- monoclinic Al2O6SrTe (C2/c), at 600 K: r2SCAN lattice thermal conductivity within one 100 nm grain (a) 2.3 W/(m K), lattice thermal conductivity within one 100 nm grain (b) 1.9 W/(m K), lattice thermal conductivity within one 100 nm grain (c) 2.9 W/(m K)
- monoclinic Al2Pd8Sb (C2/m): r2SCAN unscreened plasma energy of free electrons 5.10 eV, least unscreened plasma energy over polarisations 4.56 eV, plasmonic quality −ε1/ε2 at 633 nm 0.39, sunlight absorbed by an opaque piece 36 %, daylight through a 10 nm film 30 %, width of hyperbolic range 0.00 eV
- cubic AlCoNb6 (Pm-3): r2SCAN mean Bader charge (Nb) 0.23 e, mean Bader charge (Co) -1.09 e, mean Bader charge (Al) -0.26 e
- trigonal O6PdPmSb (P-31c): r2SCAN (remark: 4f levels left out) energy above hull 0.0 meV/atom, density 6.53 g/cm³, formation energy with spin-orbit coupling -1.879 eV/atom
- monoclinic CaI6Mg2 (C2/m): r2SCAN+D3(BJ) hole mass (harmonic mean over directions) 0.691 m_e
- wolframite InO4Ta (P2/c): r2SCAN volume 12.1 Å³ per atom [measured: volume 11.98 Å³/atom (diffraction)]
- amorphous TeO2, Cl on O's site, mean over sites: HSE06 (remark: this method failed its lab check; a learned potential made the glass; only 2 of 6 sites gave a value) effective correlation energy U (charge 0) -0.96 eV
- tetragonal Al6Ir4NbTa (I4/mmm): optPBE-vdW energy of formation -0.73 eV per atom